Crystal, Symmetry, System, experiment, Functional, Remark, Result
chalcopyrite silver indium ditelluride, -, -, -, r2SCAN+rVV10, -, F_vib including zero-point energy at 50 K 17 meV per atom; F_vib including zero-point energy at 100 K 8 meV per atom; F_vib including zero-point energy at 200 K -24 meV per atom; F_vib including zero-point energy at 298 K -68 meV per atom; F_vib including zero-point energy at 600 K -247 meV per atom; F_vib including zero-point energy at 1000 K -544 meV per atom
CuHfSi, No. 62, -, -, r2SCAN meta-GGA, -, mean atoms-in-molecules (AIM) charge on Hf 1.52 e; mean atoms-in-molecules (AIM) charge on Cu -0.56 e; mean atoms-in-molecules (AIM) charge on Si -0.96 e
AlCoSi, No. 129, -, -, SOGGA11, -, electronic DOS in a window of about ±0.4 eV centered on the Fermi energy 0.568 states/eV per atom
Ga4CuNiMg2, No. 38, -, -, r2SCAN meta-GGA, -, occupation n_4p per Ga atom 2.6; normalized first moment of the occupied Ga 4p projected density of states about E_F -3.65 eV
RbMgAuTe2, I-4m2, -, -, DFT (PBEsol), -, formation energy -0.72 eV per atom
ThNI, R-3m, -, -, vdW-DF-cx, -, theoretical density 7.99 g cm⁻³; E_hull (compound itself excluded from the hull) 90 meV per atom
ZnRhF5, C2/c, interstitial Zn, -, r2SCAN with HSE06 band edges, further charges may be stable, photoluminescence linewidth at room temperature for recombination of a valence-band hole with the defect in charge state +1 0.53 eV
Ag2TbGdSe4, No. 35, -, -, r2SCAN meta-GGA, 4f levels left out, theoretical lowest direct bandgap 1.36 eV
Aurivillius-phase strontium bismuth tantalum oxide, No. 36, -, -, r2SCAN meta-GGA, -, largest component of the Pockels tensor 19.6 pm/V; (n³r)_max 235 pm/V; maximum n³r/ε with ε along the applied field 3.32 pm/V
Cu2MgY, No. 225, -, -, r2SCAN meta-GGA, -, real dielectric function ε_1(633 nm) -8.7; dielectric loss factor ε″ at 633 nm wavelength 6.1
MgGa2Te4, P-42m, -, -, r2SCAN+rVV10, -, mean atomic volume 31.8 Å³ per atom
LuHfTaNbC4, P2/m, -, -, r2SCAN meta-GGA, -, formation energy -0.80 eV per atom
barium trisulfide (BaS3), No. 113, -, "BaS3 (P-421m): optical gap = 2.6 eV (give or take 0.1, at room temperature, from a Tauc plot of transmittance, on a polycrystalline film)", HSE06 hybrid DFT, -, theoretical E_g 2.47 eV
C6H5BKN3, No. 2, -, -, r2SCAN+rVV10, -, C24 1.1 GPa; C25 -0.5 GPa; C26 0.9 GPa; C34 2.2 GPa; C35 0.2 GPa; C36 0.7 GPa
Ru2YGeSi, -, "(100) thin film, about 8 Å thick, with Co for the outermost Ru", -, r2SCAN meta-GGA, doubtful, work function Φ 4.03 eV
MgAlO(PO4), P21/c, at 600 K, -, r2SCAN meta-GGA, -, lattice thermal conductivity along the a axis within a single 100 nm grain 3.3 W/mK; b-axis lattice thermal conductivity of a single 100 nm grain 3.2 W/mK; intragrain lattice thermal conductivity along c for a grain size of 100 nm 3.1 W/mK
molybdenum diphosphide (MoP2), No. 205, -, MoP2 (Cmc21): bulk modulus = 238 GPa (equation-of-state fit to compression data), MACE-MPA-0 (machine-learned potential), -, bulk elastic modulus 121 GPa
NiS6F2, No. 12, -, -, HSE06 hybrid DFT, -, theoretical lowest direct bandgap 2.51 eV
MoCrO3, No. 148, -, -, r2SCAN+U, -, G-modulus 90 GPa; modulus of elasticity 236 GPa
Bi2TeO6, No. 14, -, -, HSE06 hybrid DFT, -, electronic dielectric constant 3.99; refractive index (RI) 2.00; birefringence 0.114; reflectance in the transparent region below the gap 0.111; optical polarizability 17.4 Å³ per formula unit
ZnHoCsTe3, No. 63, Zr_Ho, -, r2SCAN+rVV10 with HSE06 band edges, -, "E_ZPL (hole capture, initial charge 0) 1.16 eV; lattice reorganization energy λ (h⁺ capture, initial q = 0) 0.22 eV; mean phonon energy of the q → q + 1 hole-capture transition with q = 0 17 meV; Huang–Rhys factor S (lower bound, hole capture, q = 0) 13.0; classical barrier ΔE_b for non-radiative hole capture in the 0 charge state 1.00 eV; PL band maximum ħω_max for radiative capture of a VBM hole in charge state 0 0.94 eV"
Rb2MgBr3Cl, Immm, -, -, r2SCAN+rVV10, -, CBM effective mass 0.37 m_0
MoV6, No. 12, -, -, r2SCAN meta-GGA, -, mean atomic volume 13.7 Å³ per atom
NiHf4C2, No. 63, -, -, r2SCAN meta-GGA, -, mean atoms-in-molecules (AIM) charge on Hf 1.61 e; mean atoms-in-molecules (AIM) charge on Ni -2.02 e; mean atoms-in-molecules (AIM) charge on C -2.21 e